Within r2SCAN, C15 DyAl₂ is found to have a room-temperature resistivity of 38.6 μΩ cm.
Pd2AuAl (space group P4/mmm) was studied in r2SCAN, where its room-temperature resistivity equals 6.1 μΩ cm.
MnNiP (space group P6̄2m) was studied in PBEsol, where its room-temperature resistivity equals 51.0 μΩ cm.
Within r2SCAN, YCu₂Ge₂ (space group I4/mmm) is found to have a room-temperature resistivity of 14.0 μΩ cm.
Within r2SCAN, Sr3Ir4Ga4 (space group I-43m) is found to have a room-temperature resistivity of 78.0 μΩ cm.
Within r2SCAN, Cu₄Ge (space group I4/m) is found to have a room-temperature resistivity of 6.7 μΩ cm.
Sc₃CoAl₃Sn₂ (space group P6̄2m) was studied in PBEsol, where its room-temperature resistivity equals 26.6 μΩ cm.
Within r2SCAN, LaNi₂In (space group R3̄m) is found to have a room-temperature resistivity of 28.6 μΩ cm.
Within PBEsol, orthorhombic MnCoSi (space group Pnma) is found to have a room-temperature resistivity of 56.0 μΩ cm.
Zr2TaC3 (space group I4/mmm) was studied in r2SCAN, where its room-temperature resistivity equals 19.1 μΩ cm.
filled β-Mn-type Mo₃Pd₂N was studied in r2SCAN, where its room-temperature resistivity equals 110.0 μΩ cm.
Within PBEsol, Zr4InB2S (space group P-6m2) is found to have a room-temperature resistivity of 46.9 μΩ cm.
Within PBEsol, hcp In is found to have a room-temperature resistivity of 11.1 μΩ cm. Experiment gives In (face-centered tetragonal, I4/mmm) a resistivity of 8.8 μΩ cm (295 K).
Within r2SCAN, Hf₃Ge₂ (space group P4/mbm) is found to have a room-temperature resistivity of 45.0 μΩ cm. In the lab, Hf3Ge2 (P4/mbm) shows a resistivity of 110 μΩ cm (polycrystal, 293 K, four-probe).
Within PBEsol, VAu₄ (space group I4/m) is found to have a room-temperature resistivity of 48.0 μΩ cm.
Cu3Si (space group Cmmm) was studied in r2SCAN, where its room-temperature resistivity equals 6.7 μΩ cm. Experimentally, Cu3Si (phase not stated) has a resistivity of 53 μΩ cm (film, 293 K).
Mo2NiB2 (space group Immm) was studied in PBEsol, where its room-temperature resistivity equals 23.0 μΩ cm. When it is measured, the resistivity is 41.5 μΩ cm.
NbTaCN (space group P31m) was studied in PBEsol, where its room-temperature resistivity equals 53.9 μΩ cm.
Ca₃Ag₂Al₇ (space group R3̄m) was studied in r2SCAN, where its room-temperature resistivity equals 17.0 μΩ cm.
Within r2SCAN, Ti₃NbC₃N (space group Amm2) is found to have a room-temperature resistivity of 18.3 μΩ cm.
Within PBEsol, SrMgAgSi₂ (space group I4̄m2) is found to have a room-temperature resistivity of 10.4 μΩ cm.
ScZr₂N₃ (space group Immm) was studied in r2SCAN, where its room-temperature resistivity equals 13.0 μΩ cm.
Sc₄O₅ (space group I4/m) was studied in r2SCAN, where its room-temperature resistivity equals 30.1 μΩ cm.
Within r2SCAN, La₅AsTe₄ (space group I4/mmm) is found to have a room-temperature resistivity of 33.0 μΩ cm.